formula; space group; case; experiment; functional; remark; result
K₂CdPo₂; Ibam, no. 72; -; -; r2SCAN+rVV10; -; "average QTAIM charge of K 0.79 e; average QTAIM charge of Cd 0.40 e; average QTAIM charge of Po -0.99 e"
ZrTi2S; Cmcm; -; -; r²SCAN; -; K_0 145 GPa
Al₂CTe; I-42d, no. 122; -; -; r2SCAN+rVV10; -; K_0 98 GPa
Ga₁₂TeS₁₁; P1, no. 1; -; -; HSE06+D3; -; "calculated band gap with SOC 1.91 eV; crystal density 4.22 g cm⁻³; formation energy ΔE_cp relative to the most competing phases 13 meV atom⁻¹"
ScMgZnGa; F-43m, no. 216; -; -; r²SCAN; -; "Im ε_inter at ħω = 0.5 eV 110; Im ε_inter at ħω = 0.75 eV 87; Im ε_inter at ħω = 1 eV 42; Im ε_inter at ħω = 1.25 eV 17; Im ε_inter at ħω = 1.5 eV 14; Im ε_inter at ħω = 2 eV 17"
Fd-3m Si(111) on Cmc2₁ Si₂N₂O(010); -; -; -; r2SCAN+rVV10; -; "interface separation energy 2.44 J/m^2; minimum distance across the interface d_min 1.77 Å; interface dipole -0.267 eV"
CrFeCoNi; Pm, no. 6; -; Fe0.25Co0.25Ni0.25Cr0.25 (alloy, Fm-3m): saturation moment per atom = 0.24 μB (5 K, SQUID magnetometry); r²SCAN; -; magnetization M 0.34 Bohr magnetons per atom
Ti6Fe7Zn5; P-3m1; -; -; r²SCAN; -; magnetization M 0.48 Bohr magnetons per atom
Tl₃TmY₂S₆; C2/m, no. 12; -; -; r2SCAN+rVV10; 4f levels left out; "energy above the hull (EAH) 1 meV atom⁻¹; crystal density 6.26 g cm⁻³; heat of formation with spin-orbit effects included -1.705 eV atom⁻¹"
Zn₂GaPN₄; I-4, no. 82; oxygen incorporated on the nitrogen sublattice (O_N), in equilibrium with the phases into which the crystal would decompose; -; r2SCAN with HSE06 band edges; further charges may be stable; defect formation energy at mid-gap 0.26 eV
KAlH₄ (potassium aluminum hydride); I4₁/a, no. 88; -; KAlH4 (phase not stated): density = 1.28 g/cm³ (experimental density, tetragonal); r²SCAN; -; "energy above the hull (EAH) 0.0 meV atom⁻¹; cohesion energy 2.57 eV atom⁻¹; crystal density 1.29 g cm⁻³"
enargite-type copper thiophosphate; -; -; -; r²SCAN; -; "root-mean-square displacement of copper atoms along a at 298 K 0.120 Å; RMS atomic displacement (Cu, b axis, 298 K) 0.116 Å; r.m.s. amplitude of thermal vibration of Cu along the c-axis at T = 298 K 0.107 Å; root-mean-square displacement of phosphorus atoms along a at 298 K 0.079 Å; RMS atomic displacement (P, b axis, 298 K) 0.078 Å; r.m.s. amplitude of thermal vibration of P along the c-axis at T = 298 K 0.075 Å"